DFT results

formula, space group, experiment, theory, result
L21 Ni2SnTi, -, volume 14.11 Å³/atom (diffraction), DFT (PBEsol), volume 13.8 Å³/atom
NiCoV4O12, P1, -, r2SCAN+U, electron mass (at 15° from a) 4.2 m_e; electron mass (at 22° from the normal to the ac plane) 14 m_e; electron mass (at 19° from the normal to the ab plane) 14 m_e
B2NiW2, P4/mbm, -, r2SCAN meta-GGA, absorption of a small sphere in water (400 to 700 nm) 12 μm²/μm³; absorption of a small sphere in water (700 to 1350 nm) 4.2 μm²/μm³
Cu7In, Fm-3m, -, HSE06 hybrid DFT, bulk modulus 116 GPa
SrMoMnP2, I-4m2, -, r2SCAN meta-GGA, shear modulus 37.9 GPa; Young's modulus 97.7 GPa; Poisson ratio 0.29; density 5.18 g/cm³; hydrostatic bulk modulus 75.4 GPa; universal anisotropy index 0.75
PrCoGe, P4/nmm, -, r2SCAN meta-GGA, elastic constant (C11) 151 GPa; elastic constant (C12) 20.6 GPa; elastic constant (C13) 48.0 GPa; elastic constant (C33) 114 GPa; elastic constant (C44) 29.7 GPa; elastic constant (C66) 65.6 GPa
Ba5Bi6O18, C2/c, -, r2SCAN meta-GGA, least plasma energy over polarisations 2.53 eV; ratio of the second-greatest to the greatest of the three principal plasma energies 0.97; share of sunlight that a flat surface absorbs 56 %; transmittance of daylight through a film 10 nm thick 87 %; plasmonic quality −ε1/ε2 at 633 nm 0.00; reflectance at 633 nm 2 %
AlRh2Ti, I4/mmm, -, r2SCAN meta-GGA, volume 14.0 Å³/atom